First-principles data

Measurements on Fe2O3 (γ) find a saturation moment per atom of 0.472 μB (4.2 K). Calculations on Fe2O3 (C2/c) with r2SCAN+U yield a net moment of 0.50 μB per atom. With r2SCAN, we obtain for CeEuOS2 (P4/nmm) a net moment of 1.40 μB per atom. Calculations on Ce1 O4 Pa1 (I41/amd) with r2SCAN yield a net moment of 0.17 μB per atom. Calculations on B1 Ni1 Te3 (P-31m) with r2SCAN+rVV10 yield a net moment of 0.00 μB per atom. Calculations on BiGaO3 (I4/m) with optB86b-vdW yield a net moment of 0.00 μB per atom. With r2SCAN, we obtain for γ′-Co4N (biaxial ε∥ = -3%, (111) plane) a net moment of 1.34 μB per atom. With PBE+U, we obtain for Co1 Cs1 F7 Zr1 (Cmcm) a net moment of 0.30 μB per atom. With r2SCAN, we obtain for Cr1 Fe2 Ni5 (I4/mmm) a net moment of 0.69 μB per atom. With r2SCAN+U, we obtain for Ca1 F6 Ni2 (P-31m) a net moment of 0.44 μB per atom. With r2SCAN, we obtain for Cl3 Cu1 Rb1 (C2/c) a net moment of 0.00 μB per atom. Calculations on SrCuOsO5 (C2/c) with r2SCAN yield a net moment of 0.12 μB per atom. With r2SCAN+U, we obtain for Cu9 Na6 O32 P8 (P-1) a net moment of 0.02 μB per atom. With SCAN+rVV10, we obtain for Cu4 In1 Mn1 (F-43m) (under uniaxial strain of +3% in the [110] direction, other dimensions fixed) a net moment of 0.70 μB per atom. In the lab, LaMn2Si2 (I4/mmm) shows a net moment of 0.688 μB/atom (give or take 0.08, the ferromagnetic component of a canted order, at 3 K, by neutron diffraction, on a powder). Calculations on LaMn2Si2 (I4/mmm) with PBEsol (remark: the magnetic order is undecided) yield a net moment of 0.00 μB per atom. With r2SCAN+U, we obtain for Ca2 O4 V1 (I-42d) a net moment of 0.00 μB per atom. Calculations on Ag3 Ni2 O4 (P63/mmc) with r2SCAN yield a net moment of 0.22 μB per atom. Calculations on Co1 Hf2 N2 (I4/mmm) with r2SCAN yield a net moment of 0.16 μB per atom. Calculations on Bi1 In1 Se1 (Pnma) with r2SCAN+rVV10 yield a net moment of 0.00 μB per atom. Calculations on Cs2ZnPb (Cmcm) with r2SCAN yield a net moment of 0.00 μB per atom. With r2SCAN, we obtain for Fe5 Ge3 Mn1 (P-31m) a net moment of 1.26 μB per atom. Calculations on Al4 Ir2 Pt5 Y1 (I4/mmm) with r2SCAN yield a net moment of 0.00 μB per atom. With r2SCAN+rVV10, we obtain for Ag1 Cs1 Pu1 S3 (Cmcm) a net moment of 0.67 μB per atom. With r2SCAN, we obtain for Y10Mg3Ru (P63/mmc) a net moment of 0.00 μB per atom. Calculations on Ba2 K3 O6 Ru1 (C2/m) with r2SCAN yield a net moment of 0.00 μB per atom. With r2SCAN, we obtain for Cr1 Mo2 V5 (Pbam) a net moment of 0.00 μB per atom. With r2SCAN+U, we obtain for As1 Mn1 O6 V1 (P-31c) a net moment of 0.56 μB per atom. Calculations on Ba1 Mg2 Sn1 (Pnma) with r2SCAN yield a net moment of 0.00 μB per atom. With r2SCAN, we obtain for O6 Ru1 Si2 (P21) a net moment of 0.00 μB per atom. Calculations on 3R-NbS2 (R3m) with r2SCAN+rVV10 yield a net moment of 0.00 μB per atom. Calculations on Li1 Ni2 (Pnma) (fixed MgNi2 cell) with HSE12s yield a net moment of 0.67 μB per atom. Measurements on SrFeO3 (Pm-3m) find a saturation moment per atom of 0.7 μB (in a saturating field, 4 K, pulsed-field magnetization along [111]). With r2SCAN+SOC, we obtain for cubic perovskite SrFeO3 (Pm-3m) a net moment of 0.78 μB per atom. Calculations on Ti6AuSn (Pm-3) with r2SCAN yield a net moment of 0.00 μB per atom.